Calculated properties

Calculations on NaAuTe2 in P21/c with r2SCAN+rVV10 yield an electric field gradient V_zz at Na of 0.93 ×10²¹ V/m², a η of the EFG at Na of 0.55, a Na NQCC (absolute value) of 2.34 MHz and a position of the highest-frequency peak in the sodium NQR spectrum of 1.23 MHz.

With DFT (r2SCAN), we obtain for SnSe in Pm-3m a V/N of 24.7 Å³/atom. In experiments on SnSe (Fm-3m), the volume is 27.27 Å³/atom (diffraction).

Calculations on MgPtTe2 in Immm with r2SCAN+rVV10 yield an unscreened Drude plasma frequency ħω_p of 1.52 eV, a smallest principal Drude plasma energy ħω_p of 1.02 eV, a lowest bulk plasmon energy of 0.63 eV, an interband threshold energy E_ib of 1.62 eV, a transparency window width above the plasmon energy of 0.99 eV and a total solar absorptance of an opaque surface of 62 %.

With DFT (r2SCAN), we obtain for Dy2Mn3Cu9P7 in P-6 a largest sphere-integrated spin magnetic moment (4f moments omitted) of 3.93 Bohr magnetons.